First-principles data

compound & space group & case & experimental value & theory & remark & result \\
\hline
Sc2Pt on a β-Ga2O3(100) substrate & - & - & - & DFT (r2SCAN) & - & specific interface energy γi -4.59 J/m2 \\
rhombohedral BiCrSe2 & No. 166 & - & - & r2SCAN+rVV10 & - & electronic density of states at the Fermi level N(EF) 0.14 per eV per atom \\
orthorhombic ScMgIn2 & No. 63 & - & - & DFT (r2SCAN) & - & real part of the dielectric function at 633 nm -3.7; ε″(633 nm) 24 \\
monoclinic La5Cu2Ag5 & No. 12 & - & - & DFT (r2SCAN) & - & real part of the dielectric function at 633 nm -9.4; ε″(633 nm) 9.9 \\
monoclinic TlSeS(20-1) surface & No. 5 & - & - & r2SCAN+rVV10 & - & E_vac − E_VBM 5.14 eV \\
orthorhombic CsUF5 & No. 74 & - & - & r2SCAN+U & - & volume 23.9 Å³ per atom \\
tetragonal HfTi2In & No. 123 & substitutional Zn on the In site (Zn_In), 1 in 8 & - & rev-vdW-DF2 & doubtful: it includes the strain energy of another functional's geometry & substitution energy 0.16 eV \\
rhombohedral CaCu9In2 & No. 166 & - & - & DFT (r2SCAN) & - & real part of the dielectric function at 633 nm -14; ε″(633 nm) 15 \\
Fe3AsN & I4/mcm & - & - & r2SCAN with spin–orbit coupling & - & orbital moment of N for c-axis magnetisation 0.003 μB; N orbital magnetic moment (spin quantization axis along a) 0.002 μB \\
cubic cadmium indium sulfide (CdIn2S4) & No. 227 & - & bulk modulus 78 GPa (powder, high-pressure X-ray diffraction) & r2SCAN+rVV10 & - & bulk modulus B0 77 GPa \\
triclinic MnIn2CrO6 & No. 1 & - & - & r2SCAN+U & - & elastic modulus c44 79.6 GPa; elastic modulus c55 77.5 GPa; elastic modulus c66 85.9 GPa; elastic modulus c14 2.7 GPa; elastic modulus c15 1.5 GPa; elastic modulus c16 14.9 GPa \\
tetragonal NiCu2Au & No. 123 & - & - & DFT (r2SCAN) & - & principal EFG component Vzz at the Ni site -0.03 ×10²¹ V/m²; principal EFG component Vzz at the Cu site -0.41 ×10²¹ V/m²; ηQ(Cu) 0.00; magnitude of CQ(Cu) 2.20 MHz; highest nuclear quadrupole resonance frequency of copper 1.10 MHz \\
triclinic C12H32Br2NiO4S6 & No. 2 & - & - & hybrid DFT (HSE06) & - & calculated direct gap Eg^dir 3.58 eV \\
TaVMoO6 & P-31c & - & - & DFT (r2SCAN) & - & MFA critical temperature Tc 515 K; θCW 514 K; energy span of the magnon dispersion 260 meV \\
orthorhombic zinc monoarsenide & - & substitutional Sn on the As site (Sn_As) & - & r2SCAN with HSE06 band edges & - & acceptor ionization energy (0/-1) 0.01 eV; acceptor level (0/-1) below Ec 0.90 eV \\
cubic Y4C3 & No. 220 & at 600 K & - & DFT (r2SCAN) & - & phonon frequency below which 50% of the heat is carried for a grain size of 100 nm 121 cm^-1; phonon frequency below which 90% of the heat is carried for a grain size of 100 nm 230 cm^-1 \\